According to HISS, orthorhombic Sr2ZrSnO6 (strontium zirconium tin oxide) [Pmm2, no. 25] has a computed E_gap of 6.5 eV.
At the r2SCAN+rVV10 level, triclinic C24H26Cr [P-1, no. 2] shows a computed E_gap of 1.0 eV.
At the r2SCAN level, tetragonal Rb4CaF5 (rubidium calcium fluoride) [I4/m, no. 87] shows a computed E_gap of 0.0 eV.
At the HSE06 level, cubic praseodymium arsenide (PrAs) [Fm-3m, no. 225] (remark: 4f levels left out) shows a computed E_gap of 0.0 eV.
At the HSE06 level, tetragonal RaHAt [P4/nmm, no. 129] shows a computed E_gap of 3.7 eV.
At the r2SCAN level, HP1-SiS2 [P21/c] shows a computed E_gap of 3.6 eV.
At the HSE06 level, KCuZrTe2S [Cmcm] shows a computed E_gap of 0.3 eV.
At the B3PW91 level, rutile-type silica shows a computed E_gap of 7.9 eV. When it is measured, the optical gap is 8.75 eV (single crystal, 290 K, optical absorption threshold).
At the HSE06 level, the monoclinic Sc2RuGeSi(010) surface [C2/m, no. 12] (8.1 Å film) shows a computed E_gap of 0.0 eV.
At the HSE06 level, tetragonal Mg9PdSi10P20 [I-4, no. 82] shows a computed E_gap of 1.2 eV.
According to HSE06, rhombohedral TmZrPtAgSn2 [R3m, no. 160] (remark: 4f levels left out) has a computed E_gap of 0.5 eV.
At the HSE06 level, tetragonal Cs2ReI2Br4 [I4/mmm, no. 139] shows a computed E_gap of 2.7 eV.